Calculated properties

Al₂LaSc (P4/mmm, tetragonal) by r²SCAN → 400–700 nm absorption cross section per volume of a sphere in water in the small-particle limit 14 μm²/μm³, 700–1350 nm absorption cross section per volume of a sphere in water in the small-particle limit 3.6 μm²/μm³
MnVF4 (Cmmm) by r2SCAN+U → shear modulus 30 GPa, Young's modulus (Y) 83 GPa
As₃Tc₂ (P1̄, triclinic) by r²SCAN → mean atomic volume 16.5 Å³/atom; vs expt.: volume 16.36 Å³/atom (diffraction)
Si₆₈H₃₂ glass (density 1.842 g/cm³) by r2SCAN+rVV10 (remark: a learned potential made the glass; the alloy has partly unmixed; this method failed its lab check; its conductivities tend to be low) → κ at 300 K in the Allen-Feldman model 0.472 W/(m K), thermal diffusivity α at 300 K 0.300 mm²/s
SrMg12 (I4/mmm) by r²SCAN → critical temperature Tc (Coulomb pseudopotential μ* = 0.10) 0.00 K, critical temperature Tc (Coulomb pseudopotential μ* = 0.16) 0.00 K
Ge₂SSe (P2₁/m, monoclinic) by r2SCAN+rVV10 → density 4.22 g/cc, E_hull (compound itself excluded from the hull) 31 meV per atom, E_coh 3.71 eV/atom, DOS at the Fermi level 0.05 per eV per atom
CLi₂NaNiO₇P (P2₁, monoclinic) by r2SCAN+U → maximum magnetic moment on an individual atom 1.71 Bohr magnetons, magnetic polarization J 0.00 T, FM stabilisation energy against the most favourable competing order -4 meV per magnetic atom
GePt₂Sn (Pmmn, orthorhombic), (0 0 1) surface plane, thickness t = 13.7 Å by HSE06 → calculated Eg 0.00 eV